Within r2SCAN+rVV10, LiInSnTe4 (space group I-4) is found to have a volume of 34.8 Å³ per atom.

Within PBEsol with the coupling to phonons, LiSc2Tc (space group Fm-3m) is found to have a Sommerfeld coefficient γ of 7.05 mJ/(mol K²).

beta-NaS (space group P63/mmc) was studied in HSE06, where its volume equals 22.3 Å³ per atom. Experiment gives NaS (R-3m) a volume of 26.23 Å³/atom (diffraction).

Within r2SCAN, ScV3O9 (space group R32) is found to have a formation energy of -2.76 eV per atom.

Within r2SCAN+rVV10, Fe2NBr (space group Pna21) is found to have a density of 5.16 g/cm³.

Within LDA, a free-standing 2D crystal of GaS (space group R-3m) (3 layers) is found to have a cleavage energy of 0.14 J/m².

Within PBEsol, CdZnS2 (space group P-4m2) (-1% uniaxial strain along [110]) is found to have a hole mass (harmonic mean over directions) of 0.330 m_e, an energy relative to the unstrained cell of 0.241 meV/atom and a uniaxial stress, positive in tension of -0.359 GPa.

SrGaPbH (space group P3m1) was studied in HSE06, where its density equals 6.62 g/cm³ and its energy above competing phases equals 42 meV/atom.